According to PET-OMat-S (machine-learned potential), Ni4Au3 (space group I4/mmm, tetragonal) has an elastic constant C44 of 63.06 GPa, a Poisson's ratio (Hill average) of 0.405, a longitudinal speed of sound in a polycrystal of 3.819 km/s, a transverse speed of sound in a polycrystal of 1.529 km/s and an elastic Debye temperature of 214.8 K.
According to vdW-DF3-opt1, Ga4S4TeSe (space group Imm2, orthorhombic) has an energy of formation of -0.67 eV per atom.
According to r²SCAN, Fe2RhAl4 (space group P2/m) has a nearest neighbours (Fe–Al) of 2.46 Å and a nearest neighbours (Rh–Al) of 2.51 Å.
At the r²SCAN level, SrBiO3 (space group R-3, rhombohedral) shows a mean Bader basin volume (Sr) of 17.7 Å³, a mean Bader basin volume (Bi) of 16.6 Å³ and a mean Bader basin volume (O) of 16.3 Å³.
According to HSE06, CsPt2S3 (space group R-3m) has a computed band gap of 2.20 eV.
According to r²SCAN, YNi2GaSi (space group P4/nmm, tetragonal) has a unscreened plasma energy of free electrons of 4.86 eV, a least unscreened plasma energy over polarisations of 3.86 eV, a lowest plasmon of 16.50 eV, a plasmonic quality −ε1/ε2 at 633 nm of 0.27, a sunlight absorbed by an opaque piece of 38 % and a daylight through a 10 nm film of 35 %.
At the r²SCAN level, BaMgZn2Ga (space group Imm2) shows a mean Bader charge (Ba) of 1.19 e, a mean Bader charge (Mg) of 1.34 e, a mean Bader charge (Zn) of -0.66 e and a mean Bader charge (Ga) of -1.22 e.
According to r²SCAN, BaSr3Al8 (space group P3m1, trigonal) has a width of hyperbolic range of 0.00 eV and a mean interband ε2 from 800 to 2500 nm of 42.
At the r²SCAN level, the H interstitial in silicon-I shows a metastable transition level above valence band (+1/0) of 0.62 eV and a metastable transition level above valence band (0/-1) of 0.50 eV.
According to CHGNet 0.3.0 (machine-learned potential), Hf4Fe4Cu2Rh2AlIn3 (space group Fmm2, orthorhombic) (ε_biax = -1% in the (001) plane) has a volume of 15.7 Å³ per atom.
At the r²SCAN + spin-orbit coupling level, free holes in BaAgNbS4 (space group P21/m, monoclinic) shows a Seebeck coefficient at 300 K (doping 1e+18 per cm³) of 614 μV/K, a Seebeck coefficient at 300 K (doping 1e+19 per cm³) of 416 μV/K, a Seebeck coefficient at 300 K (doping 1e+20 per cm³) of 227 μV/K and a Seebeck coefficient at 300 K (doping 1e+21 per cm³) of 86 μV/K.
According to G0W0@HSE06, CsYCdSe3 (space group Cmcm, orthorhombic) (r2SCAN+rVV10 optimized structure) has a computed band gap of 3.91 eV. Measurements on CsYCdSe3 (Cmcm) find an optical gap of 2.54 eV (for light along the 11.1 Å axis, at an unstated temperature, by optical absorption, on a single crystal).
According to r²SCAN+rVV10, La4PTeSe2 (space group P2/m) has an elastic constant (C11) of 117 GPa, an elastic constant (C12) of 37.7 GPa, an elastic constant (C13) of 54.4 GPa, an elastic constant (C22) of 121 GPa, an elastic constant (C23) of 55.8 GPa and an elastic constant (C33) of 102 GPa.
According to r²SCAN, LaTaO4 (space group C2/c) has a quadrupole coupling size (Ta) of 1964 MHz and a highest NQR line (Ta) of 421 MHz.
At the r²SCAN level, In (space group I4/mmm) (-0.8% uniaxial strain along [110]) shows a density of states within about 0.2 eV of the Fermi level of 0.409 states/eV per atom, a mean Fermi velocity of 16.45 10⁵ m/s, a Drude plasma energy (mean over directions) of 10.67 eV, a resistivity times mean free path, ρλ (mean over directions) of 7.367 10⁻¹⁶ Ω m², an energy relative to the unstrained cell of 0.309 meV/atom and a uniaxial stress, positive in tension of -0.456 GPa. When unstrained In (I4/mmm) is measured, the plasma energy is 10.9 eV (unrestricted Drude plus two-Lorentz fit).
At the r²SCAN level, Ga3Al2 (space group Fdd2, orthorhombic) shows an absorption of a small sphere in water (400 to 700 nm) of 2.9 μm²/μm³ and an absorption of a small sphere in water (700 to 1350 nm) of 0.81 μm²/μm³.
At the r²SCAN+rVV10 level, KNa2TlCl6 (space group R3) shows a hole mass (in the ab plane) of 18 m_e and a hole mass (along c) of 34 m_e.
At the HSE06 level, stannite-type CuZn2InS4 ([110] axis strained uniaxially by +0.8%) shows a computed band gap of 2.04 eV.
According to r²SCAN, Ba5Ru3O12 (space group Pnma, orthorhombic) has a net moment of 0.00 μB per atom.
At the r²SCAN + spin-orbit coupling level, Ag2PbGeS4 (space group Ama2) (remark: The undoped crystal's own electrons and holes change the coefficient by 10 μV/K or more up to 10¹⁸ per cm³ at 900 K, and the second set's often at heavier doping and lower temperature too. Those values hang on the gap, and on giving electrons and holes the same relaxation time. r2SCAN usually makes a gap too narrow) shows a undoped Seebeck coefficient (900 K) of -42 μV/K.
According to r²SCAN+rVV10, Bi3Te (space group Pmmn, orthorhombic) has a plasma frequency of 8.92 eV, a rms Fermi velocity of 12.0 ×10⁵ m/s, a resistivity times mean free path of 7.88 ×10⁻¹⁶ Ω m², a lowest plasma frequency of 8.28 eV, a highest plasma frequency of 9.24 eV and a resistivity times mean free path along best axis of 7.42 ×10⁻¹⁶ Ω m².
According to r²SCAN, MgRh2Zn2 (space group C2/m, monoclinic) has a states at the Fermi level per eV per atom of its element (Rh 4d) of 0.75 and a states at the Fermi level per eV per atom of its element (Zn 3d) of 0.014.
According to r²SCAN, Sr2CaSn3O9 (space group Pm, monoclinic) has a density of 6.099 g/cm³, a mean distance to the nearest neighbour of 2.136 Å, a lattice constant a of 5.654 Å, a lattice constant b of 24.10 Å, a lattice constant c of 5.718 Å and a β of the conventional cell of 90.05 °.
According to r²SCAN+rVV10, Zr3BrCl7 (space group P3m1, trigonal) has a mean electron mass of 5.40 electron masses.